DFT results

When Mg2Ni2Ge3 in No. 12 is calculated with r2SCAN meta-GGA (remark: metallic, and in good metals electrons carry most of the heat), the ratio of bulk to shear moduli (K/G) is 2.35, the longitudinal sound velocity is 5.16 km s⁻¹, the vt is 2.69 km s⁻¹, the average sound velocity is 3.01 km s⁻¹, the TD is 361 K and the minimum lattice thermal conductivity is 0.95 W/m-K. When C4H10N2O2 in No. 62 is calculated with r2SCAN+rVV10, the main component Vzz of the EFG tensor at O is -12.3 ×10²¹ V/m², the EFG asymmetry parameter η at the O site is 0.61, the O quadrupolar coupling constant CQ (absolute value) is 7.61 MHz, the maximum oxygen nuclear quadrupole resonance (NQR) frequency is 2.15 MHz, the main component Vzz of the EFG tensor at N is -4.84 ×10²¹ V/m² and the EFG asymmetry parameter η at the N site is 0.70. When Cd4ZnS4Te in No. 44 is calculated with PET-MAD-S 1.6 (machine-learned potential), the softest optical mode frequency at q = 0 (negative if unstable) is 32.71 1/cm. We ran r2SCAN meta-GGA on MgZn2GaN3 in Cm and found that its volume per atom is 11.7 Å^3/atom. When BiNbO4 in Pnna is calculated with r2SCAN meta-GGA, the rigidity modulus is 35 GPa and the modulus of elasticity is 92 GPa. When Co6O7(OH)5 in No. 11 is calculated with r2SCAN+U, the volume per atom is 7.5 Å^3/atom. When CrHfN2 in No. 141 is calculated with r2SCAN meta-GGA, the bare intraband plasma frequency ħω_p is 5.69 eV, the smallest eigenvalue of the unscreened plasma frequency tensor is 4.16 eV, the lowest plasmon excitation energy is 2.33 eV, the transparency bandwidth above the plasmon resonance is 0.00 eV, the −Re(ε)/Im(ε) at a wavelength of 633 nm is 0.47 and the absorptance averaged over the solar spectrum in the opaque limit is 43 %. When CrHfSnO6 in P-31c is calculated with HSE06 hybrid DFT, the computed Eg^dir is 2.17 eV and the computed Eg (with SOC) is 2.00 eV. We ran HSE06 hybrid DFT on potassium cyanate (KOCN) in No. 160 and found that its computed Eg^dir is 6.05 eV and its computed Eg (with SOC) is 5.79 eV. We ran r2SCAN+rVV10 on cadmium(10-10)/single-layer MoSi2N4 and found that its vacuum level shift on adding the 2D layer is -0.351 eV. We ran r2SCAN meta-GGA on Sr2AgRuO6 in R3 and found that its Bader volume averaged over Ag sites is 14.0 Å³, its Bader volume averaged over Sr sites is 16.2 Å³, its Bader volume averaged over Ru sites is 9.4 Å³ and its Bader volume averaged over O sites is 12.7 Å³. We ran r2SCAN meta-GGA on Cu4PdS4 in No. 121 and found that its volume-normalized absorption cross section of a small nanosphere in water (400–700 nm) is 43 μm²/μm³ and its volume-normalized absorption cross section of a small nanosphere in water (700–1350 nm) is 9.2 μm²/μm³. We ran HSE06 hybrid DFT on ordered MoTe0.5Se1.5 in No. 156 and found that its computed band gap is 1.09 eV. As measured, MoTe0.5Se1.5 (alloy, P63/mmc) has an optical gap of 1.42 eV (1 layer, photoluminescence peak). We ran PET-OMat-S (machine-learned potential) on InGeTe2 in No. 166 (+1% uniaxial deformation along [1-100]) and found that its softest optical mode frequency at q = 0 (negative if unstable) is 43.67 1/cm. We ran r2SCAN+rVV10 on Ga2SnSb in I-42d and found that its perceptual lightness L* is 61, its colour parameter a* is 3, its CIE 1976 b* coordinate is -8 and its CIE 1976 a,b chroma is 8. When the I_O defect in amorphous O66.67Zr33.33 is calculated with HSE06 hybrid DFT (remark: this method missed its lab check; a learned potential made the glass; only 3 of 6 sites gave a value), the SD of vertical charge transition level from E_VBM across defect sites (q: 0 → +1) is 0.65 eV.